According to LDA (VWN), cubic LiO (lithium peroxide) (space group Fm$\bar{3}$m, no. 225) (remark: doubtful: it includes the strain energy of another functional's geometry) has a relative energy E$_{rel}$ (reference: P63/mmc structure) of 525.0 meV atom⁻¹. At the r2SCAN meta-GGA level, BaAg2Sn2 (space group C2/m) shows an interband contribution to ε$_{2}$ at 3 eV of 9.6 and an interband contribution to ε$_{2}$ at 5 eV of 6.6. According to r2SCAN meta-GGA, F on S's site next to Nb on Mo's site in 2H-MoS2 (space group P63/mmc) has a trap level E$_{t}$ − E$_{v}$ (0/-1) of 0.91 eV. In experiments on InBr (Cmcm), the band gap is 2.13 eV (an indirect exciton gap, at 2 K, by wavelength-modulated absorption, on a single crystal). At the revPBE+D3 level, orthorhombic InBr (indium(I) bromide) (space group Cmcm, no. 63) shows a calculated band-gap energy of 1.0 eV.